Simulation summary

cesium strontium tantalum oxide CsSrTaO4 [P4/nmm] / r²SCAN / cell volume per atom: 16.6 A^3/atom
cesium potassium scandium fluoride Cs2KScF6 [Fm-3m] / r²SCAN / cell volume per atom: 19.3 A^3/atom
L21 TiNi2Sn, at 4 GPa / LDA / cell volume per atom: 13.0 A^3/atom; vs expt.: TiNi2Sn (Fm-3m) at ambient pressure: volume 14.11 Å³/atom (diffraction)
stishovite (SiO2) [P42/mnm], +2% uniaxial strain along [100] / BKS (force field) / cell volume per atom: 7.7 A^3/atom; vs expt.: unstrained SiO2 (P42/mnm): volume 7.75 Å³/atom (diffraction)
LiBaPo3 [Cmcm] / r²SCAN+rVV10 / cell volume per atom: 34.5 A^3/atom
lithium carbide LiC [Cmcm] / r²SCAN / cell volume per atom: 8.3 A^3/atom; vs expt.: LiC (Immm): volume 11.99 Å³/atom (diffraction)
GeSiC2 [R3m], -2.4% biaxial strain in the (11-20) plane / GFN1-xTB (tight binding) / cell volume per atom: 11.8 A^3/atom
strontium tungsten sulfide SrWS4 [I41/a] / PBE / cell volume per atom: 27.0 A^3/atom
barium platinum boride Ba2Pt9B6 [P6/mmm] / r²SCAN / cell volume per atom: 15.8 A^3/atom
titanium niobium nitride Ti3NbN4 [Pm-3m] / PBEsol / cell volume per atom: 9.6 A^3/atom
rubidium sodium lutetium fluoride RbNa2LuF6 [P42/n] / r²SCAN / cell volume per atom: 15.5 A^3/atom
lithium palladium hydride Li2PdH4 [Cmce] / r²SCAN+rVV10 / cell volume per atom: 9.0 A^3/atom
lanthanum iron phosphide LaFe2P2 [I4/mmm] / PBEsol / cell volume per atom: 15.3 A^3/atom
Si5N7 [P-6] / r²SCAN / cell volume per atom: 10.2 A^3/atom
fcc Pb, at 1 GPa / PET-OMAD-S (machine-learned potential) / cell volume per atom: 29.3 A^3/atom; vs expt.: Pb (Fm-3m) at ambient pressure: volume 30.33 Å³/atom (diffraction)
B2 LuAu [Pm-3m], +3% biaxial strain in the (001) plane / PBEsol / cell volume per atom: 21.6 A^3/atom; vs expt.: unstrained LuAu (Pm-3m): volume 21.35 Å³/atom (diffraction)
RbSrLaWO6 [F-43m] / PET-OMat-S (machine-learned potential) / cell volume per atom: 16.2 A^3/atom
delafossite AgInO2 [R-3m] / AM05 / cell volume per atom: 15.0 A^3/atom; vs expt.: volume 14.63 Å³/atom (diffraction)
zinc-blende CdTe, -1.2% biaxial strain in the (001) plane / PBE / cell volume per atom: 36.2 A^3/atom; vs expt.: unstrained CdTe (F-43m): volume 34.01 Å³/atom (diffraction)
Li3TaO4 [I-42m] / HSE06 / cell volume per atom: 11.4 A^3/atom; vs expt.: Li3TaO4 (C2/c): volume 9.39 Å³/atom (diffraction)
rubidium copper fluoride RbCuF6 [R-3] / r²SCAN / cell volume per atom: 14.6 A^3/atom
cubic Laves phase LaAl2 [Fd-3m] / PET-OMAD-S (machine-learned potential) / cell volume per atom: 21.6 A^3/atom
RbP3O8 [P1] / r²SCAN / cell volume per atom: 18.1 A^3/atom
strontium cobalt molybdenum oxide Sr2CoMoO6 [Fm-3m] / r²SCAN+U / cell volume per atom: 12.4 A^3/atom
Mg13Ni2Pb2 intermetallic [I4/mmm] / r²SCAN / cell volume per atom: 21.2 A^3/atom
LiPdCu4 intermetallic [P4/mmm] / r²SCAN / cell volume per atom: 12.1 A^3/atom
potassium gadolinium oxide KGdO2 [R-3m] / r²SCAN / cell volume per atom: 16.6 A^3/atom
Ca3Y(BO3)3 [Ama2] / r²SCAN / cell volume per atom: 12.1 A^3/atom
MgAgAs-type PrNiBi / r²SCAN+rVV10 / cell volume per atom: 24.0 A^3/atom
platinum sulfide PtS [P42/mmc], +1% uniaxial strain along [001] / SevenNet-0 (machine-learned potential) / cell volume per atom: 19.1 A^3/atom; vs expt.: unstrained PtS (P42/mmc): volume 18.36 Å³/atom (diffraction)
NpFe4Al8 intermetallic [I4/mmm] / r²SCAN / cell volume per atom: 14.7 A^3/atom
antifluorite Mg2Ge / PBEsol+D3(BJ) / cell volume per atom: 20.7 A^3/atom